First-principles data

DFT-r2SCAN predicts that KTlSeO4 (Cmcm) has a distance to the next valence band of 0.00 eV.
r²SCAN+rVV10 gives cotunnite-type PbBr2 a calculated band gap of 3.54 eV. When PbBr2 (Pnma) is measured, the optical gap is 3.97 eV (8 K, polarized reflectance).
DFT-r2SCAN gives Hf5MoFe4 (P4/mmm) a states at the Fermi level of 0.61 per eV per atom.
DFT-PBEsol predicts that Ba2CaCdTi2Se8 (Pm) (remark: doubtful) has an electron effective mass of 1.55 electron masses.
DFT-r2SCAN gives Na2Pd3Sn2 (R-3m) a volume of 19.9 Å³ per atom.
r²SCAN+rVV10 predicts that BaF2(111) [Fm-3m] deposited on 1L-WSe2 (remark: this method missed its lab check) has an electronic permittivity of the film along the normal of 2.30.
DFT-r2SCAN gives an ordered In0.5Al0.5As(101) slab (P-4m2) (remark: may be polar) a surface energy of 0.75 J/m².
DFT-r2SCAN predicts that Ru2VO6 (P42/mnm) has a density of states within about 0.4 eV of the Fermi level of 0.578 states/eV per atom, a shear modulus (Hill average) of 103.1 GPa, a Young's modulus (Hill average) of 275.3 GPa, an elastic constant C11 of 350.7 GPa, an elastic constant C12 of 266.0 GPa and an elastic constant C13 of 235.1 GPa.
DFT (LDA) predicts that GaScIn2N4 (Cm) (remark: doubtful: it includes the strain energy of another functional's geometry) has a formation energy of -0.60 eV per atom.
r²SCAN+rVV10 with HSE06 band edges predicts that S replacing P in BaMg2P2 (P-3m1) has a transition level above valence band (+1/0) of 1.76 eV and a transition level below conduction band (+1/0) of 0.03 eV.
r²SCAN+rVV10 gives Ag3PS4(100) [Pmn21] deposited on Ca4Sb2O(001) [I4/mmm] a work of separation of 0.790 J/m², a shortest distance across of 2.65 Å and an interface dipole of -0.220 eV.
DFT-HSE06 predicts that InAl3N3P (Pm) has a lowest optical phonon at the zone centre (negative if imaginary) of 111.5 cm⁻¹.
HSE06 + spin-orbit coupling gives hole transport in AgMg2InSe4 (Cm) a highest power factor over relaxation time (300 K) of 12 ×10¹⁰ W/(m K² s), a highest power factor over relaxation time (600 K) of 22 ×10¹⁰ W/(m K² s) and a highest power factor over relaxation time (900 K) of 28 ×10¹⁰ W/(m K² s).
DFT-PBEsol gives LiO4Cl (P42/nmc) (remark: doubtful) a hole mass (harmonic mean over directions) of 2.586 m_e.
DFT-r2SCAN predicts that a TaIrSi(210) slab (Pnma) has a surface energy of 2.47 J/m².
DFT-r2SCAN gives ZrCu4Cd (F-43m) a volume of 14.3 Å³ per atom.
DFT-r2SCAN gives Ba3LaRuIrO9 (P63mc) an electron density of states mass of 5.9 m_e, an effective density of conduction states at 300 K of 3.6e+20 per cm³, a distance to the next conduction band of its spin of 0.00 eV, a hole mass of 4.1 m_e, a hole density of states mass of 6.1 m_e and an effective density of valence states at 300 K of 3.7e+20 per cm³.
DFT-r2SCAN gives Cu2HgSnSe3Te (Cm) (-1.5% biaxial strain in the (010) plane) a lattice constant a of 8.314 Å, a lattice constant b of 8.544 Å, a lattice constant c of 7.079 Å, a density of 6.575 g/cm³, a mean distance to the nearest neighbour of 2.482 Å and a shortest distance from Se to its first shell of neighbours of 2.398 Å.
r²SCAN+rVV10 with HSE06 band edges gives C replacing O in SnHPO4 (P21/c) (at (0.49, 0.08, 0.77) on a 4e lattice site) (remark: further charges may be stable) a zero phonon line (electron capture at charge -1) of 2.53 eV, a relaxation energy (electron capture at charge -1) of 1.18 eV, a mean phonon energy (electron capture at charge -1) of 76 meV, a classical barrier to nonradiative capture (electron capture at charge -1) of 0.39 eV, an emission peak if radiative (electron capture at charge -1) of 1.35 eV and an emission width at 300 K (electron capture at charge -1) of 0.74 eV.
DFT-r2SCAN predicts that CaAu9Bi2 (R-3m) has a states at Fermi level with spin-orbit coupling of 0.38 per eV per atom.
DFT-r2SCAN predicts that Sc2Zr3In3 (Pmmm) has a field gradient Vzz (Sc) of 1.79 ×10²¹ V/m², a field gradient's asymmetry (Sc) of 0.82, a quadrupole coupling size (Sc) of 9.52 MHz and a highest NQR line (Sc) of 1.89 MHz.
DFT-r2SCAN gives Mg2Au2Zn (Immm) a plasma frequency of 7.42 eV, a rms Fermi velocity of 10.7 ×10⁵ m/s, a resistivity times mean free path of 10.0 ×10⁻¹⁶ Ω m², a lowest plasma frequency of 6.31 eV, a highest plasma frequency of 8.46 eV and a resistivity times mean free path along best axis of 8.29 ×10⁻¹⁶ Ω m².
DFT-HSE06 gives Pu2H4Se (R-3m) a calculated least direct gap of 2.56 eV.
DFT-r2SCAN predicts that Na2Pt3Ga (R-3m) has a volume of 17.4 Å³ per atom.
DFT-r2SCAN predicts that VPd3 (Pm-3m) has a density of 10.52 g/cm³, an energy above competing phases of 8 meV/atom and a cohesive energy of 4.51 eV/atom.
r²SCAN+rVV10 predicts that C13H14O2S2 (P-1) has an electron mass (at 6° from a) of 2.1 m_e, an electron mass (at 21° from b) of 19 m_e and an electron mass (at 17° from the normal to the ab plane) of 24 m_e.
DFT-r2SCAN gives Sc4AuZnGa2 (R-3m) a permittivity at 633 nm (ε1) of 0.81 and a permittivity at 633 nm (ε2) of 19.
DFT-r2SCAN gives CaSn(OH)2Br2 (P3m1) a field gradient Vzz (Ca) of 3.55 ×10²¹ V/m², a field gradient's asymmetry (Ca) of 0.00, a quadrupole coupling size (Ca) of 3.50 MHz, a highest NQR line (Ca) of 0.751 MHz, a field gradient Vzz (Sn) of 4.33 ×10²¹ V/m² and a field gradient's asymmetry (Sn) of 0.00.
r²SCAN+U gives Cu4NiRh2SnO8 (P2/m) a magnetic moment of 0.00 μB per atom.
DFT-r2SCAN predicts that NiCo4VS8 (R3m) has a rms displacement at 298 K (Ni, c) of 0.074 Å, a rms displacement at 298 K (Ni, perpendicular to c) of 0.069 Å, a rms displacement at 298 K (Co, c) of 0.066 Å, a rms displacement at 298 K (Co, perpendicular to c) of 0.066 Å, a rms displacement at 298 K (V, c) of 0.063 Å and a rms displacement at 298 K (V, perpendicular to c) of 0.067 Å.
r²SCAN+rVV10 with HSE06 band edges predicts that a BaHBr(001) [P4/nmm]/Te2SO7(010) [Pmn21] junction has a valence offset (film less substrate) of 3.33 eV and a conduction offset (film less substrate) of 2.58 eV.
r²SCAN + spin-orbit coupling predicts that electrons as charge carriers in vaterite-type YBO3 (C2/c) has a Seebeck coefficient at 300 K (doping 1e+18 per cm³) of -644 μV/K, a Seebeck coefficient at 300 K (doping 1e+19 per cm³) of -447 μV/K, a Seebeck coefficient at 300 K (doping 1e+20 per cm³) of -257 μV/K and a Seebeck coefficient at 300 K (doping 1e+21 per cm³) of -91 μV/K.